crystal & symmetry & theory & average volume per atom [Å³ per atom] & measured \\
\hline
ZrGa3 & I4/mmm & r2SCAN & 17.2 & volume = 17.21 Å³/atom (diffraction) \\
CoIrPt8 & P4/m & PBEsol & 14.6 & - \\
ordered CuIn$_{0.5}$Ga$_{0.5}$Se$_{2}$ & I$\bar{4}$2m, tetragonal & MACE-MPA-0+D3(BJ) (machine-learned potential) & 23.0 & - \\
BeZnCd2S4 & P-42m & PBEsol+D3(BJ) & 19.8 & - \\